Samarium's first ionization energy is 5.64 eV. Gadolinium has a first ionization energy of 6.15 eV.